Simulation summary

Q: What does r2SCAN give for rhombohedral vanadium iridium nitride V$_{2}$IrN [R$\bar{3}$m]?
A: The R at λ = 450 nm is 64 %, the R at λ = 550 nm is 60 %, the R at λ = 633 nm is 66 % and the R at λ = 650 nm is 67 %.

Q: What does PBEsol give for HfZr2Pt2NiAl3 [Ima2]?
A: The cell volume per atom is 16.7 A^3/atom.

Task: estimate the r2SCAN result for orthorhombic lead yttrium copper sulfide PbYCuS$_{3}$ [Pnma].
Answer: ω$_{max}$ 306 1/cm, maximum ω$_{LO}$(Γ) 306 1/cm, DOS-weighted average phonon frequency ω$_{av}$ 162 1/cm, Debye temperature from the mean phonon frequency 311 K, largest frequency gap in the phonon band structure 12 1/cm and ZPE 30.2 meV/atom

Task: estimate the r2SCAN+rVV10 result for hexagonal WSe$_{2}$(0001) on orthorhombic MgGeN$_{2}$(010).
Answer: ideal work of separation 0.362 J/m², shortest nearest-neighbour distance across the interface 3.05 Å and interfacial dipole shift -0.135 eV

Q: What does r2SCAN+rVV10 give for C2/c ZnSiO3(110) on I41/a SrZnF4(101)?
A: The ideal work of separation is 1.21 J/m², the shortest nearest-neighbour distance across the interface is 1.88 Å and the interfacial dipole shift is 1.72 eV.

Task: estimate the r2SCAN+rVV10 result for cubic CdSe(110) on cubic SiGe(110).
Answer: ideal work of separation 1.16 J/m², shortest nearest-neighbour distance across the interface 2.32 Å and interfacial dipole shift -0.286 eV

Task: estimate the r2SCAN result for Pb4Hf2Sb2O13 [Imm2].
Answer: b-axis electron effective mass 0.33 m_0, electron m* (∥ c) 0.37 m_0 and m$_{e}$* along a 0.41 m_0

Q: What does PBEsol give for cubic lanthanum iron antimonide LaFe$_{4}$Sb$_{12}$ [Im$\bar{3}$]?
A: The heat of formation is -0.28 eV per atom.

Q: What does r2SCAN give for triclinic Pb$_{10}$SSe$_{8}$Te [P$\bar{1}$] (remark: doubtful)?
A: The m$_{e}$* is 0.16 m_0.

Q: What does r2SCAN give for monoclinic Y$_{8}$Zn$_{2}$In intermetallic [C2/m]?
A: The cell volume per atom is 27.9 A^3/atom.

Q: What does r2SCAN give for perovskite EuH$_{3}$Pd?
A: The magnetisation μ$_{0M}$ is 1.49 T and the Fermi-level spin polarization is 50 %.

Task: estimate the TM result for K2HfCl4Br2 [I4/m] (remark: doubtful).
Answer: m$_{e}$* 1.81 m_0

Q: What does r2SCAN give for a (001) slab of tetragonal cobalt silicide Co$_{3}$Si [I4/mcm]?
A: The surface formation energy is 2.33 J/m².

Q: What does SevenNet-l3i5 (machine-learned potential) give for TaMoCo8Al2 [P3m1] (remark: without LO-TO splitting)?
A: The highest Γ-point phonon frequency is 363 1/cm.

Task: estimate the LDA result for orthorhombic mercury magnesium selenide HgMgSe$_{2}$ [Pmc2$_{1}$] (+3.6% (001) biaxial strain).
Answer: lowest zone-centre optic mode frequency (negative when imaginary) 21.59 1/cm

Q: What does r2SCAN+rVV10 give for monoclinic cesium potassium thallium chloride CsK$_{3}$Tl$_{2}$Cl$_{6}$ [C2/m]?
A: The E$_{hull}$ is 29 meV/atom, the E$_{coh}$ per atom is 3.25 eV per atom, the ρ$_{calc}$ is 3.69 g/cm3 and the ΔE$_{f}$ with SOC is -1.881 eV per atom.

Task: estimate the r2SCAN with HSE06 band edges result for v$_{\mathrm{Ge}}$ in monoclinic CaGe$_{2}$MgO$_{6}$ [C2/c] (in the growth regime where the defect forms most readily).
Answer: formation energy with the Fermi level at midgap 4.74 eV

Q: What does r2SCAN + spin-orbit coupling give for tetragonal lithium thallium mercury fluoride Li$_{2}$TlHgF$_{8}$ [I$\bar{4}$m2]?
A: The Hg orbital magnetic moment (spin quantization axis along c) is 0.242 μ_B and the μ$_{orb}$ of Hg (spins ∥ [1 $\bar{1}$ 0]) is 0.090 μ_B.

Q: What does HSE06 + spin-orbit coupling give for p-type carriers in bronze-phase O$_{2}$Ti (remark: The holes are so heavy that they may hop rather than move in bands, which the calculation assumes)?
A: The maximum power factor divided by relaxation time at room temperature is 16 ×10¹⁰ W/(m K² s), the maximum power factor divided by relaxation time at 600 K is 27 ×10¹⁰ W/(m K² s) and the maximum power factor divided by relaxation time at 900 K is 29 ×10¹⁰ W/(m K² s).

Task: estimate the rev-vdW-DF2, Reuss's bound, as under hydrostatic pressure result for dolomite (C$_{2}$CaMgO$_{6}$).
Answer: bulk elastic modulus 90 GPa
Experimentally, it has a bulk modulus of 94.1 GPa (dolomite, single crystal, high-pressure single-crystal X-ray diffraction).

Q: What does r2SCAN+rVV10 give for monoclinic AmBr$_{2}$Se$_{2}$ [C2/m]?
A: The cell volume per atom is 29.4 A^3/atom.

Task: estimate the PBEsol result for orthorhombic PtNiCuRu intermetallic [Pmmm] (remark: doubtful: the cell and its end members may not have kept one structure).
Answer: PtNiCu$_{2}$–PtNiRu$_{2}$ mixing energy (P4/mmm endmembers as reference) 135.3 meV/atom

Task: estimate the HSE06 + spin-orbit coupling result for free carriers (electrons) in monoclinic OSc$_{2}$Se$_{2}$ [C2/m].
Answer: S at carrier concentration 1e+18 cm⁻³ and T = 600 K -621 uV/K, S at carrier concentration 1e+19 cm⁻³ and T = 600 K -423 uV/K, S at carrier concentration 1e+20 cm⁻³ and T = 600 K -230 uV/K and S at carrier concentration 1e+21 cm⁻³ and T = 600 K -73 uV/K

Q: What does r2SCAN give for orthorhombic lanthanum cobalt silicide La$_{3}$Co$_{4}$Si$_{4}$ [Immm]?
A: The net spin moment is 0.00 μB/atom.